| Compound | Symmetry | Case | Method | Volume [Å³ per atom] | measured |
|---|---|---|---|---|---|
| tetragonal MoZnSr₂O₆ | - | - | r²SCAN | 12.4 | volume 12.46 Å³/atom (diffraction) |
| BiSF | P2₁2₁2₁, no. 19 | - | r2SCAN+rVV10 | 19.1 | - |
| Nb₃MnS₆ | P6₃22, no. 182 | - | r2SCAN+rVV10 | 18.1 | - |
| Cs4CoO2I | Immm | - | r²SCAN | 42.4 | - |
| PbSnTe₂ | P4/mmm, no. 123 | - | GGA-PBE | 34.1 | - |
| Ag2TaAsO6 | R-3 | - | GGA-PBE | 11.3 | - |
| zinc blende aluminium arsenide | - | -2% biaxial strain in the (111) plane | PET-MAD-S 1.6+D3(BJ) (machine-learned potential) | 21.9 | unstrained AlAs (F-43m): volume 22.67 Å³/atom (diffraction) |
| zinc-blende ZnSe | F-43m | +2% biaxial strain in the (111) plane | PET-OMat-S+D3(BJ) (machine-learned potential) | 23.3 | unstrained ZnSe (F-43m): volume 22.55 Å³/atom (diffraction) |
| Mg(ClO₄)₂ (anhydrous magnesium perchlorate) | P1̄, no. 2 | - | r2SCAN+rVV10 | 12.3 | Mg(ClO4)2 (P21/c): volume 12.82 Å³/atom (296 K, diffraction) |
| 1T'''-MoS2 | P31m | - | r2SCAN+rVV10 | 18.4 | MoS2 (R3m): volume 17.68 Å³/atom (diffraction) |
| Mn₃As₂ | P4/nmm, no. 129 | - | r²SCAN | 20.5 | - |
| BeNaSb | P6₃/mmc, no. 194 | - | HSEsol | 22.6 | volume 23.10 Å³/atom (diffraction) |
| BiSbCl₄ | I4, no. 79 | - | r2SCAN+rVV10 | 28.2 | - |
| Zn₈AuAg₇ | Pm3̄m, no. 221 | - | MACE-MPA-0 (machine-learned potential) | 16.1 | - |
| ZnSiN₂ (zinc silicon nitride) | P3m1, no. 156 | - | LDA | 10.2 | - |
| Mg3PbSe4 | Pm-3m | - | PET-OMAD-S (machine-learned potential) | 22.8 | - |
| Cd₂Ba₂As₂Se | R3̄m, no. 166 | - | GGA-PBE | 30.6 | - |
| MoB | I41/amd | - | PET-OMAD-S (machine-learned potential) | 10.2 | volume 10.23 Å³/atom (diffraction) |
| MnMgTe₂ | P4̄m2, no. 115 | - | r2SCAN+rVV10 | 32.1 | - |
| rhombohedral FeF3 | R-3c | - | r2SCAN+U | 12.8 | volume 12.98 Å³/atom (diffraction) |
| Rb6Cd8O11 | C2/c | - | r²SCAN | 19.0 | - |
| fcc iridium | Fm3̄m, no. 225 | - | PW91 | 14.5 | volume 14.15 Å³/atom (diffraction) |
| Ti2PbC | P63/mmc | - | r²SCAN | 15.6 | - |
| Nb₂HfSr₃O₉ | C2/c, no. 15 | - | r²SCAN | 13.3 | - |
| MnGeP₂ (manganese germanium phosphide) | I4̄2d, no. 122 | - | GGA-PBE | 20.3 | - |
| HgSr₂O₂I₂ | C2/m, no. 12 | - | r2SCAN+rVV10 | 25.8 | - |
| Al₂S₃ (dialuminum trisulfide) | R3̄c, no. 167 | - | GGA-PBEsol | 17.1 | - |
| BaPt2Cd2 | I4/mmm | - | GGA-PBEsol | 23.1 | - |
| CoB₂O₄ (cobalt metaborate) | Pc, no. 7 | - | r2SCAN+U | 8.4 | - |
| NbNa₇SiSe₈ | P2₁, no. 4 | - | r²SCAN | 26.2 | - |
| SrZn2As2 | P-3m1 | - | PET-OMAD-S (machine-learned potential) | 21.8 | - |
| hexagonal GaInO₃ | P6₃/mmc, no. 194 | at 3 GPa | LDA | 11.3 | GaInO3 (P63/mmc) at ambient pressure: volume 11.42 Å³/atom (diffraction) |